[the study of doping limits (r2SCAN, against HSE06's band edges)] hexagonal Al5C3N (space group P63/mmc): p-type pinning level E_pin − E_VBM = 1.60 eV
[r²SCAN] Ca2Au6In3 (space group Cmmm): N_3d(EF) of Ca in states/(eV·Ca atom) = 0.31, N_5d(EF) of Au in states/(eV·Au atom) = 0.072, N_5s(EF) of In in states/(eV·In atom) = 0.12, N_5p(EF) of In in states/(eV·In atom) = 0.53
[r²SCAN] rhombohedral Sr3ScIrO6 (space group R-3c): 1D u_rms(Sr) at 298 K = 0.074 Å, 1D u_rms(Sc) at 298 K = 0.064 Å, 1D u_rms(Ir) at 298 K = 0.054 Å, 1D u_rms(O) at 298 K = 0.080 Å
[r2SCAN+rVV10] monoclinic chloroaniline (space group P21/c): atomic volume = 10.2 A^3/atom; vs measured: volume 10.88 Å³/atom (200 K, diffraction)
[PBEsol with spin–orbit coupling] tetragonal Mg2Pt5B (space group I4mm): Drude plasma frequency in the a direction = 4.0 eV, c-axis plasma frequency = 3.5 eV
[r2SCAN+rVV10] trigonal Rb3Ag2CaBr9 (space group P-3m1): atomic volume = 32.1 A^3/atom
[r2SCAN with spin–orbit coupling] Hf3N4 (space group C2/m), holes (remark: The undoped crystal's own electrons and holes change the coefficient by 10 μV/K or more up to 10¹⁸ per cm³ at 900 K, and the second set's often at heavier doping and lower temperature too. Those values hang on the gap, and on giving electrons and holes the same relaxation time. r2SCAN usually makes a gap too narrow. HSE06 gives these bands a gap of 1.88 eV): S at carrier concentration 1e+18 cm⁻³ and T = 600 K = 686 uV/K, S at carrier concentration 1e+19 cm⁻³ and T = 600 K = 488 uV/K, S at carrier concentration 1e+20 cm⁻³ and T = 600 K = 293 uV/K, S at carrier concentration 1e+21 cm⁻³ and T = 600 K = 125 uV/K
[r²SCAN] orthorhombic ErVB4 (space group Pbam): zz component of the V electric-field-gradient tensor in its principal axis system = 5.65 ×10²¹ V/m², quadrupole asymmetry parameter for vanadium = 0.87, size of the V NMR quadrupolar coupling CQ = 7.11 MHz, highest-frequency V NQR line = 1.40 MHz
[PET-OMat-S (machine-learned potential)] rhombohedral Ba4Pd4Li3AgZn4 (space group R3m): C44 = 8.80 GPa, highest Γ-point phonon frequency of the simulation cell = 324.5 cm-1, excess enthalpy over a mechanical mixture of R3m BaPdAgZn and R3m BaPdLiZn = -0.579 meV atom⁻¹, ν (Hill average) = 0.338, aggregate compressional wave velocity VP = 3.069 km s⁻¹, polycrystalline shear wave velocity = 1.520 km s⁻¹
[r²SCAN] tetragonal Hf8N5 (space group P-4m2): atomic volume = 14.2 A^3/atom
[r2SCAN+rVV10] orthorhombic Tl2MgTe2 (space group Ibam): enthalpy of formation = -0.57 eV per atom
[r²SCAN] CuBSeS (space group Cc): maximum longitudinal piezoelectric stress coefficient = 0.20 C/m2, maximum longitudinal piezoelectric strain coefficient = 1.2 pC/N, highest shear-mode piezoelectric charge coefficient = 3.1 pC/N, magnitude of the hydrostatic piezoelectric strain constant = 0.5 pC/N, maximum longitudinal piezoelectric voltage coefficient g33* = 13.9 mV m/N, largest electromechanical coupling k_t² = 0.2 %